Computed values

Calculations on Gd3 In1 N1 (space group Pm-3m) with r2SCAN meta-GGA yield a volume of 23.2 Å³/atom. In experiments on it, the volume is 23.00 Å³/atom (diffraction).

Calculations on Ge2 Pd1 Pt2 Y1 (space group P-3m1) with r2SCAN meta-GGA yield a states at Fermi level with spin-orbit coupling of 0.35 per eV per atom.

Calculations on H1 Te1 Y1 (space group P-6m2) (-1.2% [0001] uniaxial strain) with SevenNet-0+D3(BJ) (machine-learned potential) yield a volume of 18.5 Å³/atom.

With DFT (PBEsol), we obtain for Au1 Mg1 Zn2 (space group I-4m2) an elastic Debye temperature of 226.2 K.

With mBEEF, we obtain for Ga1 Ir1 Ta1 Tc1 (space group P42/mmc) (in the TaTcIrAl lattice) a density of states within about 0.2 eV of the Fermi level of 0.123 states/eV per atom.

Calculations on V_Mo^{0} in Hf1 Mo1 Ni1 Ti1 (space group F-43m) (supercell of 32 atoms) with DFT (PBEsol) yield a density of states within about 0.4 eV of the Fermi level of 0.729 states/eV per atom.

Calculations on ordered Mg0.5Zn0.5S0.25Te0.5Se0.25 (space group Pm) with PET-OMAD-S (machine-learned potential) yield a shear modulus (Hill average) of 18.00 GPa, a Young's modulus (Hill average) of 47.96 GPa, a Poisson's ratio (Hill average) of 0.332, a longitudinal speed of sound in a polycrystal of 4.084 km/s, a transverse speed of sound in a polycrystal of 2.047 km/s and an elastic Debye temperature of 229.7 K.

Calculations on ordered HfSb0.5As0.25P0.25 (space group P-3m1) with r2SCAN meta-GGA yield a states at Fermi level with spin-orbit coupling of 0.22 per eV per atom.